The (121) surface of MgAg3Al (P21/c) was studied in r2SCAN, where its work function Φ equals 4.24 eV.
Within r2SCAN with HSE06 band edges, Cl on O's site in Mg5(BO3)3F (Pnma) (site 8d at 0.01 0.14 0.81) is found to have an E_ZPL (hole capture, initial charge -1) of 4.83 eV, a reorganization energy for hole capture by the q = -1 defect of 1.99 eV, an average vibrational quantum for hole capture by a center of charge -1 of 113 meV, a lower-bound Huang-Rhys factor for capture of a hole by the defect with charge -1 of 17.6, a classical activation energy for non-radiative capture of a hole by the defect with charge -1 of 1.01 eV and a PL peak position for radiative hole capture by the -1 charge state of 2.84 eV.
Within r2SCAN, monoclinic ClPPtS (Pc) is found to have a bulk elastic modulus of 30 GPa.
Within r2SCAN+U, trigonal IrNiO₆Te (P3̄1c) (at a temperature of 300 K) is found to have a grain-interior phonon thermal conductivity parallel to a at 100 nm grain size of 6.6 W/m-K, a phonon thermal conductivity in the b direction inside one 100 nm grain of 6.6 W/m-K and a lattice contribution to the thermal conductivity along c within one grain of size 100 nm of 4.3 W/m-K.
C8H7ClN2 (C2/c) was studied in r2SCAN+rVV10, where its C–H nearest-neighbor distance equals 1.08 Å, its C–N nearest-neighbor distance equals 1.16 Å, its C–C nearest-neighbor distance equals 1.38 Å and its C–Cl nearest-neighbor distance equals 1.74 Å.
Within r2SCAN+U, triclinic Bi₂F₁₂Mn (P1) (at a temperature of 300 K) is found to have a κL along a of 0.98 W/m-K, a phonon thermal conductivity along b of 0.56 W/m-K and a c-axis lattice thermal conductivity of 0.84 W/m-K.
Within rSCAN, CrSi (P21/c) (-2% uniaxial strain along [100]) is found to have a DOS within ~0.2 eV of EF of 0.593 states/eV per atom.
A (101̄0)-oriented surface of hexagonal Ir₂La₃PtSn₃ (P6̄2m) (6.5 Å thick film) was studied in HSE06 (remark: doubtful: it includes the strain energy of another functional's geometry), where its surface formation energy equals 1.13 J m⁻².
F on O's site in monoclinic AlNbO4 (C2/m) (site 4i at 0.14 0 0.03, in the growth that favours it most) was studied in r2SCAN with HSE06 band edges, where its E_form (EF at midgap) equals -0.71 eV.
Within r2SCAN, a (010)-oriented surface of monoclinic BBaF₃O (P2₁/c) (F termination above B and, on the other side, F termination above Ba) is found to have a mean surface energy γ of 0.69 J m⁻², an energy of occupied surface states above the valence band maximum of 0.24 eV, a lowest empty surface level below the bottom of the conduction band of 1.28 eV and a directionally averaged mean tensile surface stress f of 0.8 N/m.
Within r2SCAN with HSE06 band edges, Y on Ba's site in BaLa2ZnS5 (I4/mcm) (in the growth that favours it most) is found to have an E_form (EF at midgap) of 1.00 eV.
Within HSE06, Ti3SnO8 (Immm) is found to have a total magnetic moment per atom of 0.00 Bohr magnetons per atom.
a film of orthorhombic NbB (111) on rhombohedral Bi₂Se₃ (0001) was studied in r2SCAN+rVV10, where its d_min (film–substrate) equals 2.01 Å and its dipole potential step across the interface equals -0.972 eV.
triclinic Al₂Cs₂Mo₆O₂₄Zr (P1̄) was studied in r2SCAN, where its modulus of the zirconium nuclear quadrupole coupling e²Qq/h equals 6.63 MHz and its highest Zr NQR frequency equals 1.96 MHz.
AlAs₀.₁₂₅P₀.₇₅Sb₀.₁₂₅/Si₀.₁₂₅Ge₀.₇₅Sn₀.₁₂₅ on GaAs(110) was studied in HSE06 + spin-orbit coupling, where its barrier height for holes going from AlAs₀.₁₂₅P₀.₇₅Sb₀.₁₂₅ to Si₀.₁₂₅Ge₀.₇₅Sn₀.₁₂₅ equals -1.325 eV, its computed bandgap of AlAs₀.₁₂₅P₀.₇₅Sb₀.₁₂₅ equals 1.676 eV and its computed bandgap of Si₀.₁₂₅Ge₀.₇₅Sn₀.₁₂₅ equals 0.481 eV.
gamma-dinickel orthosilicate was studied in r2SCAN+U shifted to the HSE06 gap, where its optical absorption edge at 10 μm⁻¹ (direct transitions only) equals 5.56 eV, its α at 589 nm (direct transitions only) equals 0.00 per μm and its ideal solar cell efficiency for a 0.5 μm thick absorber with direct absorption only equals 0.0 %.
tetragonal Nb₅V₃ (P4/mmm) was studied in PET-OMat-S (machine-learned potential), where its softest optical mode frequency at q = 0 (negative if unstable) equals -37.65 cm^-1.
Within r2SCAN shifted to the HSE06 gap, orthorhombic Co₂NiRb₂S₄ (Fmmm) is found to have a RI (long-wavelength limit) of 2.41, an ion-clamped dielectric constant of 5.79, a 589 nm refractive index of 2.67, a static electronic birefringence of 0.292, a Δn at 589 nm of 0.477 and an optical absorption edge at 1 μm⁻¹ (direct transitions only) of 2.60 eV.
orthorhombic ZrO₂ (zirconium oxide) (Pnma) (with the lattice vectors of TiO₂) was studied in HSE06, where its computed lowest direct bandgap equals 6.375 eV. Experimentally, unstrained ZrO2 (monoclinic, P21/c) has a smallest direct gap of 5.3 eV (electron energy loss spectroscopy).
Within HSE06, a N–N defect pair (N_O–N_O) in cubic scandium(III) oxide is found to have a pairing energy (N_O (q = +1) + N_O (q = +2) ⇌ (N_O-N_O) (q = +3), energy released on pairing) of 3.79 eV, a pairing energy (N_O (q = 0) + N_O (q = +2) ⇌ (N_O-N_O) (q = +2), energy released on pairing) of 3.89 eV, a pairing energy (N_O (q = 0) + N_O (q = +1) ⇌ (N_O-N_O) (q = +1), energy released on pairing) of 2.99 eV and a pairing energy (N_O (q = -1) + N_O (q = -1) ⇌ (N_O-N_O) (q = -2), energy released on pairing) of -0.26 eV.
tetragonal CSb₂Sc₂Y₂ (I4/mmm) was studied in PET-OMAD-S (machine-learned potential), where its softest optical mode frequency at q = 0 (negative if unstable) equals 81.87 cm^-1.
Within HSE06, orthorhombic Cu₂S₆Ta₃ (Cmc2₁) is found to have a computed E_gap with SO coupling of 0.00 eV.
monoclinic LiPa₂Rb₂Se₆ (C2/m) was studied in r2SCAN+rVV10, where its electron DOS effective mass equals 10 m_0, its effective density of states at the conduction band edge at room temperature equals 8.3e+20 cm⁻³, its ΔE to next CB (same spin) equals 0.00 eV, its ΔE from CBM to opposite-spin CBM equals 0.25 eV, its mh* equals 47 m_0 and its mdh* equals 13 m_0.
Within r2SCAN+rVV10, tetragonal CdMgTe₄Zn₂ (I4̄) is found to have a shear elastic modulus of 18 GPa and an elastic modulus (E) of 48 GPa.